| Crystal | Space group | System | Theory | Remark | Result | experiment |
|---|---|---|---|---|---|---|
| P₂Se₇ | P1̄ | - | r²SCAN+rVV10 | - | mean atomic volume 27 Å³ per atom | - |
| V₆Zn | R3̄ | - | r2SCAN meta-GGA | - | second-order elastic constant C15 1.0 GPa | - |
| Cl₄Cs₂Hg | Pnma | - | r2SCAN meta-GGA | - | a-axis lattice constant 9.942 Å; b lattice parameter 7.556 Å; length of lattice vector c 13.669 Å | a = 9.814, b = 7.602, c = 13.42 Å (295 K, diffraction, on the paper's own axes) |
| HfZrSe2Te2 | P-3m1 | 2 + 2 superlattice | rev-vdW-DF2 | - | near-Fermi-level density of states (DOS, window half-width ≈ 0.4 eV) 0.273 states/eV per atom | - |
| VTa2NbC4 | P4/mmm | - | HSEsol | - | calculated Eg 0.0 eV | - |
| amorphous Zr₀.₆₃Ti₀.₂₄Al₀.₁₃ | - | - | r2SCAN meta-GGA | a learned potential made the glass | Kubo-Greenwood dc resistivity at T = 300 K 163 μΩ·cm | - |
| AlBa₃Ge₃ | Imm2 | - | r2SCAN meta-GGA | - | second-order elastic constant C44 22.2 GPa; second-order elastic constant C55 13.3 GPa; second-order elastic constant C66 36.5 GPa | - |
| AgBaPdSn₂ | P4/nmm | - | r2SCAN meta-GGA | - | per-atom electron population of the occupied Ba(5p) states 6.0; DOS-weighted average of E − EF over occupied Ba 5p states -13.44 eV; per-atom electron population of the occupied Pd(4d) states 9.4; DOS-weighted average of E − EF over occupied Pd 4d states -3.19 eV; per-atom electron population of the occupied Ag(4d) states 9.8; DOS-weighted average of E − EF over occupied Ag 4d states -4.85 eV | - |
| CrSi2-type Ge₂Nb | - | at 600 K | r2SCAN meta-GGA | - | third- to second-order force ratio F3/F2 in percent at classical thermal displacements 20; four-phonon share of heat-carrying phonon scattering in per cent 15; tunnelling contribution as a percentage of thermal conductivity 5 | - |
| chalcopyrite AgAlSe₂ | I4̄2d | interstitial H atom, in the growth that favours it most | r²SCAN with HSE06 band edges | further charges may be stable | charge-state +1 formation energy (EF at the VB maximum) 0.57 eV; charge-state -1 formation energy (EF at the VB maximum) 3.38 eV | - |
| NaO₈Os₂Rb | C2/m | - | r2SCAN meta-GGA | - | calculated Eg 0.2 eV | - |
| Ag₄In₃Sn₂ | C2/m | - | r2SCAN meta-GGA | - | imaginary part of the interband dielectric function at 0.5 eV 107; imaginary part of the interband dielectric function at 0.75 eV 79; imaginary part of the interband dielectric function at 1 eV 57; imaginary part of the interband dielectric function at 1.25 eV 35; imaginary part of the interband dielectric function at 1.5 eV 27; imaginary part of the interband dielectric function at 2 eV 18 | - |
| Cu₆Pd₁₂Se | R3̄ | - | r2SCAN meta-GGA | - | per-atom electron population of the occupied Pd(4d) states 9.4; DOS-weighted average of E − EF over occupied Pd 4d states -2.57 eV; per-atom electron population of the occupied Cu(3d) states 9.8; DOS-weighted average of E − EF over occupied Cu 3d states -2.08 eV; per-atom electron population of the occupied Se(4p) states 4.1; DOS-weighted average of E − EF over occupied Se 4p states -5.39 eV | - |
| As₂GaSc₆ | P6̄2m | - | r2SCAN meta-GGA | - | bulk modulus B0 83 GPa | - |
| K₃NaO₈W₂ | C2/c | - | r2SCAN meta-GGA | - | rms atomic displacement of potassium per Cartesian direction at 298 K 0.158 Å; rms atomic displacement of sodium per Cartesian direction at 298 K 0.126 Å; rms atomic displacement of tungsten per Cartesian direction at 298 K 0.113 Å; rms atomic displacement of oxygen per Cartesian direction at 298 K 0.174 Å | - |
| Ba5P4 | Cmce | - | r²SCAN+rVV10 | - | percent expansion of the a axis for 1% volume expansion 0.34; per cent change in b-axis length for a unit-cell volume change of 1 per cent 0.33; percentage change in lattice constant c for a volume change of 1% 0.34 | - |
| CsSr2LaNi8P8 | P4/nmm | - | r2SCAN meta-GGA | - | density ρ 5.47 g/cc; decomposition energy (negative if stable) 26 meV/atom; atomisation energy per atom 4.46 eV per atom; DOS at EF 0.55 per eV per atom | - |
| Bi₂InLaO₆ | R3 | - | GGA-PBEsol | - | effective mass of electrons 1.11 m₀ | - |
| Ca2SnPtO6 | C2/m | - | GGA-PBEsol | - | bulk modulus B0 152 GPa | - |
| Rb2SnSe2S | P-1 | - | r²SCAN+rVV10 | - | calculated minimum direct band gap with spin-orbit coupling 2.36 eV | - |
| Pd₄Ti | I4/m | - | r2SCAN meta-GGA | - | mean Ti Bader volume 9.7 Å^3; mean Pd Bader volume 16.2 Å^3 | - |
| orthorhombic PdS₂ | Pbca | - | HSE06+SOC | - | undoped Seebeck coefficient at 600 K -39 uV/K; undoped Seebeck coefficient at 900 K -8 uV/K | - |
| CN₂O₂Sm₂ | P3̄m1 | - | HSE06 hybrid DFT | - | max. atomic spin moment ms 4.888 Bohr magnetons | - |
| CoMg₃Y₃ | Fd3̄m | - | r2SCAN meta-GGA | - | bare Drude plasma energy 2.16 eV; energy of the lowest-lying plasmon 12.09 eV; plasmonic FOM (−Re ε/Im ε) at 633 nm 0.62; solar energy absorption of an opaque layer 33 %; visible light transmission (VLT) through a 10 nm film 31 %; interband ε2 averaged over 800–2500 nm 44 | - |